DFT results

RuAu in P-6m2, no. 187 by PBEsol → C13 180.0 GPa, C33 339.6 GPa, C44 55.00 GPa, direction-averaged ωp 6.482 eV, intraband plasma energy for polarisation parallel to the basal plane 6.305 eV, unscreened plasma frequency along c 6.821 eV
D022 TaAl3 by PBEsol → C13 59.28 GPa, C33 290.4 GPa, C44 109.8 GPa, ν_VRH 0.188, isotropic aggregate VP 6.398 km/s, vt (polycrystal) 3.964 km/s
TaW2 in I4/mmm, no. 139 by PBEsol → C13 190.2 GPa, C33 455.5 GPa, C44 122.0 GPa, direction-averaged ωp 6.916 eV, intraband plasma energy for polarisation parallel to the basal plane 7.102 eV, unscreened plasma frequency along c 6.530 eV
alpha-Ti in P63/mmc by PBEsol → C13 82.61 GPa, C33 200.4 GPa, C44 41.92 GPa, ν_VRH 0.332, isotropic aggregate VP 6.130 km/s, vt (polycrystal) 3.074 km/s; vs experiment: C13 = 69 GPa (α, hexagonal close-packed, single crystal, 298 K, adiabatic), C33 = 180.7 GPa (single crystal), C44 = 47 GPa (hcp, single crystal), Poisson's ratio = 0.34 (>99% pure), longitudinal speed of sound = 6.07 km/s (polycrystal, 295 K), transverse speed of sound = 3.125 km/s (polycrystal, 295 K)